{"formula": "alpha-antimony telluride (Sb2Te3)", "xc": "r2SCAN+rVV10", "phonon contribution to the entropy (T = 50 K) [J/(mol K)]": 48.0, "phonon contribution to the entropy (T = 100 K) [J/(mol K)]": 112.5, "phonon contribution to the entropy (T = 200 K) [J/(mol K)]": 192.5, "phonon contribution to the entropy (T = 298 K) [J/(mol K)]": 241.0, "phonon contribution to the entropy (T = 600 K) [J/(mol K)]": 327.5, "phonon contribution to the entropy (T = 1000 K) [J/(mol K)]": 391.0, "experiment": "standard entropy = 234 J/(mol K) (298 K)"}
{"formula": "monoclinic Mg2MnP2O8", "sg": "P21/c", "xc": "r2SCAN+U", "volume V at T = 300 K [Å^3/atom]": 12.83, "ρ(300 K) [g/cm3]": 2.92, "bulk modulus without zero-point or thermal effects [GPa]": 72, "K(T = 0 K) [GPa]": 69, "K(T = 300 K) [GPa]": 68, "heat capacity Cp at 300 K [J/(mol K)]": 216, "experiment": "volume = 12.46 Å³/atom (diffraction)"}
{"formula": "cubic SnCuRhTi", "sg": "F-43m", "xc": "r2SCAN", "formation energy relative to the convex hull [meV atom⁻¹]": 52, "E_coh [eV/atom]": 4.79, "DOS at EF [per eV per atom]": 0.13, "bare electronic specific heat coefficient γ [mJ/(mol K²)]": 1.24, "density ρ [g/cm3]": 9.01, "energy of formation including the spin-orbit interaction [eV/atom]": -0.472}
{"formula": "TaW4Ge2Si8", "sg": "I4/mmm", "xc": "r2SCAN", "formation energy relative to the convex hull [meV atom⁻¹]": 55, "E_coh [eV/atom]": 5.91, "DOS at EF [per eV per atom]": 0.15, "bare electronic specific heat coefficient γ [mJ/(mol K²)]": 5.2, "density ρ [g/cm3]": 10.23, "energy of formation including the spin-orbit interaction [eV/atom]": -0.231}
{"formula": "orthorhombic Re3W2Ti3", "sg": "Immm", "xc": "r2SCAN, harmonic, at constant volume", "harmonic vibrational heat capacity at 298 K calculated with r2SCAN [J/(mol K)]": 183.2}
{"formula": "hexagonal Tl3Ho5", "sg": "P63/mcm", "xc": "r2SCAN", "remark": "4f levels left out", "DOS at EF [per eV per atom]": 1.03, "bare electronic specific heat coefficient γ [mJ/(mol K²)]": 19.36, "density ρ [g/cm3]": 10.52, "energy of formation including the spin-orbit interaction [eV/atom]": -0.483}
{"formula": "Y4AgZnAl2", "sg": "R-3m", "xc": "r2SCAN", "formation energy relative to the convex hull [meV atom⁻¹]": 17, "E_coh [eV/atom]": 3.90, "DOS at EF [per eV per atom]": 0.72, "bare electronic specific heat coefficient γ [mJ/(mol K²)]": 13.60, "density ρ [g/cm3]": 5.12}
{"formula": "Fe2Ni5Ir", "sg": "Pbam", "xc": "r2SCAN", "formation energy relative to the convex hull [meV atom⁻¹]": 1, "E_coh [eV/atom]": 5.09, "DOS at EF [per eV per atom]": 0.44, "bare electronic specific heat coefficient γ [mJ/(mol K²)]": 8.24, "density ρ [g/cm3]": 10.83, "energy of formation including the spin-orbit interaction [eV/atom]": -0.126}